We ran r²SCAN on ScHf3V8 (Cm) and found that its calculated band gap is 0.0 eV. We ran HSE on Ag₂NiAl₃ (P4/mmm) (in the Rh₂NiAl₃ lattice) and found that its calculated band gap is 0.0 eV. We ran GLLB-SC on Y₂SeSF₂ (P2/m) (SL with (m, n) = (1, 1)) and found that its calculated band gap is 4.6 eV. We ran HSE on GdCu₃(OH)₆Cl₃ (P3̄m1) and found that its calculated band gap is 4.0 eV. We ran HSE on ordered Ba₀.₅Ca₀.₅Sb₂ (Pm) and found that its calculated band gap is 0.0 eV. When Zn3N2 (Fmmm) (-3.6% uniaxial strain along [001], other dimensions held) is calculated with HSE (remark: doubtful), the calculated band gap is 0.4 eV. Experiment gives Zn3N2 (cubic anti-bixbyite, Ia-3) an optical gap of 1.32 eV (film, optical transmittance and reflectance). We ran HSE on Ge₃N₄ (I4̄3d) and found that its calculated band gap is 3.4 eV. When Sr₂BiSbO₂S₃ (P1̄) (P1̄-ordered, unlike-pair fraction 60%) is calculated with HSE, the calculated band gap is 2.1 eV. When Sn2O3 (R-3) is calculated with r²SCAN, the calculated band gap is 2.7 eV. We ran mBEEF on B₂NP (P4̄m2) ((110) in-plane biaxial strain of +3%, no out-of-plane cell relaxation) and found that its calculated band gap is 1.4 eV. We ran r2SCAN+rVV10 on Ba₂ZnP₂ (Cmc2₁) and found that its calculated band gap is 0.3 eV. When In₃BAs₃Sb (Pmm2) is calculated with r2SCAN+D4, the calculated band gap is 0.0 eV. We ran HISS on MoAs (P6̄m2) and found that its calculated band gap is 0.0 eV. We ran HSE on MnHfN2 (Pna21) and found that its calculated band gap is 2.5 eV. When Sr₂ZnO₃ (C2/c) is calculated with HSE, the calculated band gap is 4.2 eV. We ran r2SCAN50 on CaTe (Pm3̄m) (under 1 GPa pressure) and found that its calculated band gap is 2.4 eV. Experimentally, CaTe (Fm-3m) at ambient pressure has an optical gap of 4.1 eV. We ran HSE on La₂Ni₂Au (Cmmm) and found that its calculated band gap is 0.0 eV. We ran HSE on Sr₃SnN (P6₃/mmc) and found that its calculated band gap is 0.0 eV. We ran HSE12s on a 2D sheet of Ga₂Se₅ (C2/m) (2 ML) and found that its calculated band gap is 2.2 eV. When LiBaLuSe₃ (Cmcm) is calculated with HSE, the calculated band gap is 2.2 eV. When CaPt₂SnSi (P4/nmm) is calculated with HSE, the calculated band gap is 0.0 eV. We ran GGA-PBEsol on YNi₂Pd₄ (Cmmm) and found that its calculated band gap is 0.0 eV. We ran r2SCAN+rVV10 on CuPt-ordered In₀.₅Ga₀.₅P and found that its calculated band gap is 1.1 eV. Measurements on it find a band gap of 1.8 eV (CuPt-ordered, 298 K, spontaneously ordered sample, approximate value). We ran PBEsol+DMFT on Co₆PtGe₄ (P3m1) (under biaxial strain of -3% in the (0001) plane) and found that its calculated band gap is 0.0 eV. When K₃Zn₂PdF₉ (P3̄m1) is calculated with HSE, the calculated band gap is 3.7 eV. We ran HSE on RbNaTeBr₆ (P312) and found that its calculated band gap is 3.4 eV. We ran HISS on Cu₂InAlTe₂Se₂ (P1) and found that its calculated band gap is 2.0 eV. We ran HSE on SrHgTa₂O₇ (Imma) and found that its calculated band gap is 3.9 eV. When Cd4BeTe5 (Imm2) is calculated with HSE, the calculated band gap is 1.8 eV. When HfSiO₄ (F4̄3m) (uniaxial strain ∥ [110]: -1.2%) is calculated with evGW0@r2SCAN, the calculated band gap is 7.4 eV. In experiments on unstrained HfSiO4 (amorphous), the band gap is 6.0 eV. We ran r²SCAN on SrTiO (Amm2) and found that its calculated band gap is 0.0 eV. We ran HSE on La₃CoSn₂ (Pnma) and found that its calculated band gap is 0.0 eV.